Within r2SCAN, AgO2Sc (P6_3/mmc, no. 194) is found to have a calculated E_gap of 2.56 eV. Experimentally, AgO2Sc (R-3m) has an optical gap of 3.8 eV (powder, diffuse reflectance).
Within HSE06, Ge3SSe2 (C2/m, no. 12) is found to have a calculated E_gap of 0.09 eV.